compound  symmetry  case  method  remark  result  experiment
Cu2Al3  P-3m1, No. 164  -  GGA-PBEsol  -  density of states within about 0.2 eV of the Fermi energy 0.250 states/eV per atom  -
B2 YRh  Pm-3m, No. 221  -  GGA-PBEsol  -  density of states within about 0.2 eV of the Fermi energy 0.523 states/eV per atom; average vF 4.911 10⁵ m/s; directionally averaged resistivity–mean free path product 14.83 10⁻¹⁶ Ω m²  -
MgAu  P4/nmm, No. 129  on the lattice of TiAu  GGA-PBE  -  density of states within about 0.2 eV of the Fermi energy 0.315 states/eV per atom; average vF 9.560 10⁵ m/s  -
PdCo2  P-3m1, No. 164  -  GGA-PBEsol  -  density of states within about 0.2 eV of the Fermi energy 0.844 states/eV per atom; average vF 3.834 10⁵ m/s; near-EF spin polarization -59.98 %; max. atomic spin moment ms 1.751 μB  -
B1 titanium(IV) carbide  -  +2.4% biaxial strain in the (001) plane  GGA-PBEsol  -  density of states within about 0.2 eV of the Fermi energy 0.153 states/eV per atom; average vF 5.566 10⁵ m/s; direction-averaged Drude plasma frequency 3.535 eV; ab-plane unscreened plasma frequency 3.574 eV; bare c-axis plasma frequency ωp,c 3.455 eV; directionally averaged resistivity–mean free path product 24.15 10⁻¹⁶ Ω m²  -
Eu2SnTiO6  P4/mmm, No. 123  -  r²SCAN  doubtful  density of states within about 0.2 eV of the Fermi energy 0.357 states/eV per atom; near-EF spin polarization 87.61 %  -
famatinite (Cu3SbS4)  -  -  GGA-PBE  -  density of states within about 0.2 eV of the Fermi energy 0.289 states/eV per atom  -
alpha-zirconium  P63/mmc, No. 194  +2.4% uniaxial strain along [11-20]  DFT-LDA  -  density of states within about 0.2 eV of the Fermi energy 1.065 states/eV per atom; direction-averaged Drude plasma frequency 4.229 eV; directionally averaged resistivity–mean free path product 11.84 10⁻¹⁶ Ω m²  -
YAuGe  P63mc, No. 186  -  GGA-PBE  doubtful  density of states within about 0.2 eV of the Fermi energy 0.147 states/eV per atom  -
fluorite-type PtGa2  -  +2% biaxial strain in the (110) plane  GGA-PBEsol  -  density of states within about 0.2 eV of the Fermi energy 0.391 states/eV per atom; average vF 10.10 10⁵ m/s; direction-averaged Drude plasma frequency 8.176 eV; directionally averaged resistivity–mean free path product 8.136 10⁻¹⁶ Ω m²; mean in-plane stress σ∥ (positive = tensile) 1.852 GPa  -
ordered Ta0.5Nb0.5B  P-6m2, No. 187  -  GGA-PBE  -  density of states within about 0.2 eV of the Fermi energy 0.146 states/eV per atom  -
B2 ScPt  Pm-3m  -  GGA-PBEsol  -  density of states within about 0.2 eV of the Fermi energy 0.624 states/eV per atom; direction-averaged Drude plasma frequency 7.318 eV; directionally averaged resistivity–mean free path product 7.192 10⁻¹⁶ Ω m²  -
silver subfluoride (Ag2F)  -  +2% uniaxial strain along [1-100]  GGA-PBE  -  density of states within about 0.2 eV of the Fermi energy 0.122 states/eV per atom  -
AgCd  Pm-3m  -  AM05  -  density of states within about 0.2 eV of the Fermi energy 0.246 states/eV per atom; average vF 14.80 10⁵ m/s  -
MoTiN2  R3m, No. 160  -  DFT-LDA  -  density of states within about 0.2 eV of the Fermi energy 0.494 states/eV per atom; average vF 2.236 10⁵ m/s  -
RuVN2  P-6m2, No. 187  on the lattice of TaVN2  rVV10  -  density of states within about 0.2 eV of the Fermi energy 0.874 states/eV per atom; average vF 2.770 10⁵ m/s  -
AlB2-type TiB2  P6/mmm  -4.5% biaxial strain in the (0001) plane, other dimensions held  GGA-PBEsol  -  density of states within about 0.2 eV of the Fermi energy 0.112 states/eV per atom; direction-averaged Drude plasma frequency 4.119 eV; ab-plane unscreened plasma frequency 4.173 eV; bare c-axis plasma frequency ωp,c 4.011 eV; directionally averaged resistivity–mean free path product 20.90 10⁻¹⁶ Ω m²; bulk resistivity × MFP, basal plane 19.92 10⁻¹⁶ Ω m²  -
L12 ScIn3  -  -  LDA (VWN)  -  density of states within about 0.2 eV of the Fermi energy 0.490 states/eV per atom  -
YPt5  P6/mmm, No. 191  on the lattice of YCu5  GGA-PBE  -  density of states within about 0.2 eV of the Fermi energy 0.607 states/eV per atom  -
rock-salt columbium carbide  Fm-3m, No. 225  -1.2% uniaxial strain along [110]  r²SCAN  -  density of states within about 0.2 eV of the Fermi energy 0.351 states/eV per atom; average vF 8.415 10⁵ m/s; direction-averaged Drude plasma frequency 7.726 eV; directionally averaged resistivity–mean free path product 7.072 10⁻¹⁶ Ω m²; E(ε) − E(0) 2.557 meV/atom; uniaxial stress σ (positive in tension) -6.095 GPa  -
AuIn2  Fm-3m, No. 225  -3% biaxial strain in the (001) plane, other dimensions held  PW91  -  density of states within about 0.2 eV of the Fermi energy 0.313 states/eV per atom; average vF 12.17 10⁵ m/s  -
AgIn3  P-6m2  -  optB88-vdW  -  density of states within about 0.2 eV of the Fermi energy 0.411 states/eV per atom  -
Tl3Al  P-6m2  at 0.5 GPa  DFT-LDA  doubtful  density of states within about 0.2 eV of the Fermi energy 0.338 states/eV per atom  -
tetragonal BaNi2As2  I4/mmm, No. 139  -  GGA-PBE  -  density of states within about 0.2 eV of the Fermi energy 0.766 states/eV per atom  -
HfWNb2N4  P-6m2, No. 187  -  DFT-LDA  -  density of states within about 0.2 eV of the Fermi energy 0.345 states/eV per atom  -
ordered Hf0.75Ti0.25N  Pm-3m, No. 221  -  DFT-LDA  -  density of states within about 0.2 eV of the Fermi energy 0.367 states/eV per atom  -
TiTaCu2  P4/mmm, No. 123  on the lattice of TiTaRu2  GGA-PBE  -  density of states within about 0.2 eV of the Fermi energy 1.124 states/eV per atom; average vF 1.908 10⁵ m/s; near-EF spin polarization -0.30 %; max. atomic spin moment ms 0.177 μB  -
CsCl-type HfOs  -  -  r²SCAN  -  density of states within about 0.2 eV of the Fermi energy 0.145 states/eV per atom; direction-averaged Drude plasma frequency 4.004 eV; directionally averaged resistivity–mean free path product 27.80 10⁻¹⁶ Ω m²  -
NiCuAl  I4mm  -  revPBE  -  density of states within about 0.2 eV of the Fermi energy 0.447 states/eV per atom; average vF 6.570 10⁵ m/s  -
PbHg2  P6/mmm, No. 191  on the lattice of NaHg2  DFT-LDA  -  density of states within about 0.2 eV of the Fermi energy 0.335 states/eV per atom; average vF 10.97 10⁵ m/s  -
Ti (titanium)  P6/mmm, No. 191  -  GGA-PBEsol  -  density of states within about 0.2 eV of the Fermi energy 0.962 states/eV per atom; average vF 2.346 10⁵ m/s; modulus of rigidity (Hill average) 64.28 GPa; modulus of elasticity (Hill average) 163.6 GPa; second-order elastic constant C11 206.5 GPa; second-order elastic constant C12 87.45 GPa  shear modulus = 60 GPa (polycrystal, resonant ultrasound), Young's modulus = 152 GPa (polycrystal, resonant ultrasound), C11 = 178.9 GPa (300 K, measured polycrystal stiffness), C12 = 90.2 GPa (300 K, measured polycrystal stiffness)
NbGa3  I4/mmm  +0.75% biaxial strain in the (001) plane  DFT-LDA  -  density of states within about 0.2 eV of the Fermi energy 0.157 states/eV per atom; average vF 3.503 10⁵ m/s; E(ε) − E(0) 1.898 meV/atom; mean in-plane stress σ∥ (positive = tensile) 2.655 GPa  -